DFT results

With r2SCAN, we obtain for tetragonal TiCuSn₂ (space group P4/nmm) an absorptive part ε2 of the interband dielectric function averaged from 800 to 2500 nm of 30.

With r²SCAN with HSE06 band edges, we obtain for a samarium-for-bismuth substitution in hexagonal Bi₂Si₃O₉ (space group P6₃/m) (in the growth that favours it most) a formation energy at the VBM for charge state +1 of -0.03 eV and a formation energy at the VBM for charge state 0 of 0.48 eV.

Calculations on triclinic Ge₈Se₇S (space group P1̄) (at 600 K) with r²SCAN+rVV10 yield a 50% thermal conductivity accumulation frequency of 39 cm⁻¹ and a 90% thermal conductivity accumulation frequency of 88 cm⁻¹.

Calculations on α-SrSiO₃ (space group C2/c) (+3.6% biaxial strain in the (001) plane, other dimensions held) with r2SCAN yield a min. optical phonon freq. at Γ (imag. as negative) of 77.59 cm⁻¹, an average high-frequency dielectric constant of 2.569 and a directionally averaged long-wavelength refractive index of 1.603. In the lab, unstrained SrSiO3 (C2/c) shows a refractive index of 1.596 (at 656 nm, least principal value, immersion method).

With HSE06, we obtain for the (110) facet of monoclinic Ag₂In₂TeSe₃ (space group C2) (top layer Te, then In, from the bulk band edges) a surface electron affinity χ of 4.8 eV.

Calculations on In2Se5 (space group Cc) with r²SCAN+rVV10 yield a max. phonon frequency of 254 cm⁻¹, a highest Γ-point LO phonon wavenumber of 253 cm⁻¹, an average phonon frequency of 131 cm⁻¹, a TD derived from the average phonon frequency of 250 K, a width of the widest forbidden frequency range between phonon bands of 13 cm⁻¹ and an energy of zero-point lattice vibrations of 24.3 meV atom⁻¹.

Calculations on tetragonal Cs₂RhClBr₅ (space group I4mm) with PBEsol yield a min. optical phonon freq. at Γ (imag. as negative) of 43.52 cm⁻¹.

Calculations on orthorhombic PrGaO₃ (space group Pnma) with Boltzmann equation in r²SCAN yield a fractional contribution of intermode tunnelling to κph at T = 300 K from the phonon Boltzmann equation in r2SCAN of 10.00 %, a lattice thermal conductivity anisotropy ratio κ_max/κ_min at 300 K (BTE, r2SCAN) of 1.28, a smallest principal value of the lattice thermal conductivity tensor at 300 K from the Boltzmann transport equation with r²SCAN of 5.08 W m-1 K-1, a ⟨Γ/ω⟩ (phonon BTE, r2SCAN, 300 K) of 2.70 %, a lattice thermal conductivity (κxx + κyy + κzz)/3 at 300 K (r2SCAN, BTE) of 5.77 W m-1 K-1 and an average lattice thermal conductivity at 300 K for a grain size of 20 nm (r2SCAN) of 2.68 W m-1 K-1.